Q: What does r2SCAN+rVV10 shifted to the HSE06 gap give for Cs2TlVSe4 [I-42m, #121]?
A: The refractive index at long wavelengths is 2.44, the electronic permittivity is 5.95, the refractive index at 589 nm is 2.86, the birefringence at long wavelengths is 0.469, the birefringence at 589 nm is 0.942 and the onset of direct absorption at 1 per μm is 2.45 eV.

Q: What does r2SCAN+U shifted to the HSE06 gap give for Tl3CrF6 [P21/c]?
A: The refractive index at long wavelengths is 1.81, the electronic permittivity is 3.28, the refractive index at 589 nm is 1.85, the birefringence at long wavelengths is 0.042, the birefringence at 589 nm is 0.049 and the Abbe number is 31.

Task: estimate the r2SCAN+rVV10 shifted to the HSE06 gap result for BaAs2S4 [P1, #1].
Answer: refractive index at long wavelengths 2.46, electronic permittivity 6.05, refractive index at 589 nm 2.64, birefringence at long wavelengths 0.303, birefringence at 589 nm 0.371 and onset of direct absorption at 1 per μm 2.92 eV

Q: What does r2SCAN shifted to the HSE06 gap give for Pb2ZrTiO6 [I4mm, #107]?
A: The refractive index at long wavelengths is 2.37, the electronic permittivity is 5.62, the refractive index at 589 nm is 2.46, the birefringence at long wavelengths is 0.002, the birefringence at 589 nm is 0.005 and the Abbe number is 22.
In the lab, PbZr0.5Ti0.5O3 (alloy, P4mm) shows a refractive index of 2.54 (film, ellipsometry at 633 nm). In the lab, PbZr0.5Ti0.5O3 (perovskite, P4mm) shows an electronic permittivity of 5.64 (film, spectroscopic ellipsometry).

Task: estimate the r2SCAN+U shifted to the HSE06 gap result for BiMnTeO6 [P21/c, #14].
Answer: refractive index at long wavelengths 2.14, electronic permittivity 4.56, refractive index at 589 nm 2.21, birefringence at long wavelengths 0.081, birefringence at 589 nm 0.093 and Abbe number 17

Q: What does r2SCAN+rVV10 shifted to the HSE06 gap give for PbPdPaSe3 [P21/m, #11]?
A: The refractive index at long wavelengths is 3.05, the electronic permittivity is 9.28, the refractive index at 589 nm is 3.10, the birefringence at long wavelengths is 0.222, the birefringence at 589 nm is 0.571 and the onset of direct absorption at 1 per μm is 1.68 eV.

Q: What does r2SCAN+U shifted to the HSE06 gap give for CaV(AsO4)2 [C2/m, #12]?
A: The refractive index at long wavelengths is 1.90, the electronic permittivity is 3.62, the refractive index at 589 nm is 1.96, the birefringence at long wavelengths is 0.105, the birefringence at 589 nm is 0.123 and the Abbe number is 22.

Task: estimate the r2SCAN shifted to the HSE06 gap result for K2CdSn [Cmcm, #63].
Answer: refractive index at long wavelengths 3.43, electronic permittivity 11.8, refractive index at 589 nm 4.16, birefringence at long wavelengths 0.843, birefringence at 589 nm 2.640 and onset of direct absorption at 1 per μm 0.63 eV

Task: estimate the r2SCAN shifted to the HSE06 gap result for LiNbO3 [Amm2, #38].
Answer: refractive index at long wavelengths 2.07, electronic permittivity 4.29, refractive index at 589 nm 2.13, birefringence at long wavelengths 0.022, birefringence at 589 nm 0.037 and Abbe number 25
Measurements on LiNbO3 (R3c) find a refractive index of 2.31 (average), an electronic permittivity of 4.5 (single crystal, at 1060 nm, square of refractive index at 1.06 um) and a size of the birefringence of 0.09 (single crystal, at 589 nm).

Task: estimate the r2SCAN+rVV10 shifted to the HSE06 gap result for RbAgS3 [C2/c, #15].
Answer: refractive index at long wavelengths 2.33, electronic permittivity 5.45, refractive index at 589 nm 2.57, birefringence at long wavelengths 0.540, birefringence at 589 nm 0.741 and onset of direct absorption at 1 per μm 2.42 eV

Q: What does r2SCAN+rVV10 shifted to the HSE06 gap give for K3NaCe2S6 [C2/m]?
A: The refractive index at long wavelengths is 2.25, the electronic permittivity is 5.07, the refractive index at 589 nm is 2.51, the birefringence at long wavelengths is 0.180, the birefringence at 589 nm is 0.322 and the onset of direct absorption at 1 per μm is 2.61 eV.

Task: estimate the r2SCAN shifted to the HSE06 gap result for Rb3AlO3 [C2/m].
Answer: refractive index at long wavelengths 1.66, electronic permittivity 2.75, refractive index at 589 nm 1.68, birefringence at long wavelengths 0.010, birefringence at 589 nm 0.011 and Abbe number 41

Q: What does r2SCAN+rVV10 shifted to the HSE06 gap give for NaAsTe2 [C2]?
A: The refractive index at long wavelengths is 3.52, the electronic permittivity is 12.4, the refractive index at 589 nm is 4.54, the birefringence at long wavelengths is 0.990, the birefringence at 589 nm is 2.582 and the onset of direct absorption at 1 per μm is 1.29 eV.